Simulation summary

According to r2SCAN meta-GGA, hexagonal Ta$_3$C$_2$P in P6$_3$/mmc, #194 has a resistivity times mean free path along worst axis of 19.4 ×10⁻¹⁶ Ω m².
At the r2SCAN meta-GGA level, Li2CeP2 in P-3m1 shows an electronic permittivity of 12.2, an ionic permittivity of 10.1, a refractive index of 3.50, a birefringence of 0.792, a reflectance below the gap of 0.308 and an electronic polarisability of 18.7 Å³ per formula unit.
According to r2SCAN meta-GGA, cubic Sc-Pd-Ga compound ScPdGa$_3$ in Pm$\bar{3}$m, #221 has a permittivity at 633 nm (ε1) of 0.98 and a permittivity at 633 nm (ε2) of 21.
At the r2SCAN meta-GGA level, orthorhombic thallium(I) thiocyanate (TlSCN) in Pbcm, #57 shows a highest polar longitudinal frequency of 2081 cm-1.
According to r²SCAN+rVV10, cubic ordered Hg$_{0.125}$Cd$_{0.875}$Te in F$\bar{4}$3m, #216 has a volume of 34.6 Å³/atom.
At the r2SCAN meta-GGA level, trigonal Ti$_8$In$_2$C$_3$N$_3$ in P$\bar{3}$m1, #164 shows a shear modulus of 138 GPa, a Young's modulus of 332 GPa, a Poisson ratio of 0.21, a density of 5.88 g/cm³, a hydrostatic bulk modulus of 188 GPa and a universal anisotropy index of 0.04.
According to r2SCAN meta-GGA, swedenborgite NaBe$_4$SbO$_7$ (at 300 K) has a median free path (heat carriers) of 130 nm, a median speed (heat carriers) of 4.7 km/s and a median lifetime (heat carriers) of 20 ps.
At the r²SCAN+rVV10 level, monoclinic CsAg$_2$LaCl$_6$ (cesium silver lanthanum chloride) in C2/c, #15 shows a mean Bader charge (Cs) of 0.86 e, a mean Bader charge (Ag) of 0.59 e, a mean Bader charge (La) of 2.12 e and a mean Bader charge (Cl) of -0.70 e.
At the r²SCAN+rVV10 level, MnPS3 in R-3 shows a highest phonon frequency of 602 cm-1, a highest longitudinal phonon frequency at gamma of 598 cm-1, a mean phonon frequency of 259 cm-1, a Debye temperature of the mean phonon frequency of 497 K, a widest phonon gap of 113 cm-1 and a zero point energy of 48.2 meV/atom.
At the r²SCAN+U level, CoCrO4 in Cmcm shows a specific heat at 300 K of 0.627 J/(g K).
At the HSE06 hybrid DFT level, 2H-copper(I) aluminate shows a computed band gap of 3.50 eV.
At the r2SCAN meta-GGA level, CaBi2SiO6 in P-1 shows a density of 6.40 g/cm³, an energy above competing phases of 23 meV/atom and a cohesive energy of 5.10 eV/atom.
According to DFT (PBEsol), tetragonal tristrontium aluminate (Sr$_3$Al$_2$O$_6$) in I4/mmm, #139 (+1.6% biaxial strain in the (001) plane) has a lowest optical phonon at the zone centre (negative if imaginary) of 96.79 cm⁻¹, a mean lattice thermal conductivity at 300 K of 6.687 W/(m K), a lattice thermal conductivity across the c axis at 300 K of 7.327 W/(m K), a lattice thermal conductivity along the c axis at 300 K of 5.407 W/(m K) and a mean lattice thermal conductivity at 300 K with a single isotope of each element of 6.702 W/(m K).
At the DD-RSH-CAM level, orthorhombic beryllium aluminum oxide (BeAl$_2$O$_4$) in Pnma, #62 shows a computed band gap of 10.42 eV. Measurements on it find a band gap of 9.0 eV (single crystal, 300 K, estimate from VUV reflection and luminescence excitation spectra).
At the r²SCAN+U level, trigonal potassium chromium(III) sulfate (KCr(SO$_4$)$_2$) in P$\bar{3}$, #147 (at 300 K) shows a median speed (heat carriers) of 3.0 km/s and a median lifetime (heat carriers) of 2.7 ps.
According to r2SCAN meta-GGA, the (10-10) surface of Nb7Ru6B8 in P6/m (ending in Ru over NbRu) has an outer atoms move out from slab middle (Ru) of -0.14 Å.